DFT results

[PBE+D3(BJ)] tsumoite (BiTe): volume = 33.5 A^3/atom; vs experimental value: volume 33.94 Å³/atom (diffraction)
[DFT (r2SCAN)] LiAlC2O6 (P-31c): volume = 8.9 A^3/atom
[SCAN] Li2RhAl (F-43m): volume = 13.1 A^3/atom; vs experimental value: volume 13.57 Å³/atom (diffraction)
[DFT (PBE)] delta′-LiAl3 (Pm-3m): volume = 16.3 A^3/atom
[SevenNet-l3i5 (machine-learned potential)] WRuN (R3m): volume = 11.9 A^3/atom
[DFT (r2SCAN)] ReCrLa2O8 (P-1): volume = 12.8 A^3/atom
[r2SCAN+U] Fe3Ag2O2F7 (Ima2): volume = 12.8 A^3/atom
[EAM (force field)] 4H-Ag, (0001) biaxial strain, ε = -4.5%: volume = 16.2 A^3/atom; vs experimental value: unstrained Ag (P63/mmc): volume 18.04 Å³/atom (diffraction)
[DFT (PBEsol)] MgGeN2 (R-3m): volume = 9.5 A^3/atom
[PBE+D3(BJ)] SnGe2S3Se3 (P31m): volume = 22.0 A^3/atom
[hybrid DFT (HSE06)] Cs2AgCuF6 (Fm-3m): volume = 17.2 A^3/atom
[r2SCAN+rVV10] MgO2H2 (Pna2_1): volume = 7.3 A^3/atom; vs experimental value: MgO2H2 (P-3m1): volume 8.15 Å³/atom (diffraction)
[r2SCAN+rVV10] Ga2PtK (R-3m): volume = 23.9 A^3/atom
[SevenNet-l3i5 (machine-learned potential)] VZrGe2 (P4/mmm): volume = 18.9 A^3/atom
[DFT (PBE)] SnCoLi (F-43m): volume = 17.4 A^3/atom
[DFT (r2SCAN)] TaNb2C3 (P-3m1): volume = 11.2 A^3/atom
[DFT (r2SCAN)] NaSbTe2 (R-3m): volume = 31.7 A^3/atom
[LAK] B1 PbS, (001) biaxial strain, ε = +1.5%: volume = 29.1 A^3/atom; vs experimental value: unstrained PbS (Fm-3m): volume 26.06 Å³/atom (250 K, diffraction)
[DFT (r2SCAN)] BaTeO3 (C2/c): volume = 18.9 A^3/atom; vs experimental value: BaTeO3 (P21/m): volume 18.76 Å³/atom (diffraction)
[DFT (PBEsol)] wurtzite CdS (P6_3mc): volume = 24.8 A^3/atom; vs experimental value: volume 25.12 Å³/atom (diffraction)
[PET-MAD-S 1.6 (machine-learned potential)] L12 In3Y, (001) biaxial strain, ε = +0.5%: volume = 24.7 A^3/atom; vs experimental value: unstrained In3Y (Pm-3m): volume 24.33 Å³/atom (diffraction)
[DFT (r2SCAN)] MoNb2Si2 (P4/mbm): volume = 15.3 A^3/atom
[PET-OMat-S (machine-learned potential)] CoRu (R-3m): volume = 12.6 A^3/atom
[DFT (r2SCAN)] Rb3MoO3F3 (R3): volume = 19.0 A^3/atom
[DFT (r2SCAN)] AlPt (R-3m): volume = 14.8 A^3/atom
[hybrid DFT (HSE06)] Rb2TeO3 (C2/m): volume = 24.1 A^3/atom; vs experimental value: volume 22.73 Å³/atom (diffraction)
[DFT (r2SCAN)] TaBe2 (P63/mmc): volume = 11.5 A^3/atom
[DFT (r2SCAN)] MnMgN2 (I-42d): volume = 11.5 A^3/atom
[DFT (PBE)] NaCuTe (F-43m): volume = 22.4 A^3/atom; vs experimental value: NaCuTe (P4/nmm): volume 22.73 Å³/atom (diffraction)
[DFT (r2SCAN)] CdPdMgLi (F-43m): volume = 16.9 A^3/atom
[r2SCAN+D4] SbPO2Cl6 (C2/m): volume = 25.5 A^3/atom
[AM05] beta1-AlCu3 (Fm-3m), (001) biaxial strain, ε = +0.8%: volume = 12.0 A^3/atom